Task: estimate the PBEsol result for LiF in Fm-3m, no. 225.
Answer: coefficient of linear expansion at 300 K averaged over the three principal axes 31.19 ppm/K, Grüneisen constant γ at 300 K 1.676, heat capacity at 300 K under constant pressure 42.16 J/(mol K) and entropy at 298.15 K 34.90 J/(mol K)
Measurements on it find a linear thermal expansion coefficient of 37 10⁻⁶/K (273 to 373 K), a Grüneisen parameter of 1.6 (298 K, thermodynamic Grüneisen parameter), a heat capacity of 41.6 J/(mol K) (298 K) and a standard entropy of 35.9 J/(mol K) (cubic, 298 K).

Q: What does PBEsol, harmonic give for TbZrNiSb4 in Pmm2, no. 25 (element: Ni)?
A: The edge ratio ν_high/ν_low of the lowest-frequency vibrational band gap calculated with PBEsol (1 if no gap opens) is 1.09, the E_ZPE from PBEsol phonons is 23.9 meV atom⁻¹, the PBEsol vibrational entropy S_vib at 298 K is 277.9 J/(mol K), the PBEsol nickel phonon band center is 198 cm-1, the PBEsol average force constant of nickel is 153 N/m and the PBEsol rms displacement of Ni along one axis at 0 K is 0.0429 Å.

Task: estimate the PET-OMAD-S (machine-learned potential) result for YAu2 in I4/mmm, no. 139.
Answer: entropy at 298.15 K 136.20 J/(mol K)

Task: estimate the PET-OMAD-S (machine-learned potential) result for TiS in P-6m2.
Answer: entropy at 298.15 K 39.58 J/(mol K)
Experiment gives TiS (P63/mmc) a standard entropy of 13.5 cal/(mol K) (298 K).